dolomite CaMgC2O6: calculated and measured properties

Entropy at 300 K
- calculated, PET-OMAD-S (machine-learned potential): 160.6 J/(K mol CaMgC2O6)
- calculated, GGA-PBEsol: 157.3 J/(K mol CaMgC2O6)
- measured: 155.2 J/(mol K) (standard entropy, 298.15 K, evaluated compilation)
- measured: 155.18 J/(mol K) (standard entropy, 298.15 K)
- measured: 37.1 cal/(mol K) (standard entropy, dolomite, 298 K)
- measured: 156 J/(mol K) (standard entropy, dolomite, 298 K)

Thermal expansion at 300 K
- calculated, PET-OMAD-S (machine-learned potential): 8.584 10⁻⁶/K
- calculated, GGA-PBEsol: 8.979 10⁻⁶/K
- measured: 14 10⁻⁶/K (dolomite, ordered, powder, 298 to 1000 K, high P-T synchrotron X-ray diffraction)
- measured: 10.3 10⁻⁶/K (dolomite, 293 to 473 K)